According to lab measurements, C8H7NO5 (P-1, 42 atoms per cell, 298 K, diffraction) has a unit cell volume of 430.9 Å³.